DFT results

monoclinic Na6Se7Si2 [C2/c, #15] | r2SCAN+rVV10 | electric field gradient (EFG) Vzz at silicon nuclei 1.75 ×10²¹ V/m² | ηQ(Si) 0.31
GaAl2B2N5 [R3m], -2.25% biaxial strain in the (0001) plane | PET-OMat-S (machine-learned potential) | orientation-averaged phonon thermal conductivity at room temperature 21.01 W/(m·K) | κL (⊥ c, 300 K) 22.19 W/(m·K) | lattice contribution to the c-axis thermal conductivity at room temperature 18.67 W/(m·K) | average κL at room temperature (isotopically pure) 21.34 W/(m·K)
columbite MgNb2O6 | revPBE+D3 | enthalpy of formation -2.6 eV atom⁻¹; vs experimental value: formation enthalpy = -2576 kJ/mol, or -2.966 eV/atom (powder, DSC heat of reaction of MgO with Nb2O5)
trigonal LiO4PRa [P31c, #159] | r2SCAN with spin–orbit coupling | magnitude of the valence-band spin splitting 0.00 meV | conduction band spin-splitting energy 1 meV | conduction band spin splitting parameter αc 0.07 eV Å
rhombohedral Bi2CuO6Ru [R3, #146], at 6 GPa | PBEsol+DMFT (remark: not the ground state) | maximum long-time d-shell magnetic moment in the paramagnetic phase 1.546 μB | max. d-shell μ_inst 1.955 μB
monoclinic Mn2NiO6 [C2/m, #12] | hybrid DFT (HSE06) | theoretical bandgap energy 2.7 eV
orthorhombic Ge4Ir4Mg3 [Immm, #71] | DFT (r2SCAN) | Re εr at 633 nm wavelength 2.3 | imaginary permittivity ε″ at 633 nm 17
orthorhombic Ga2LaZn5 [Immm, #71], (100) facet, 10.1 Å thin film | DFT (PBEsol) | work function 4.2 eV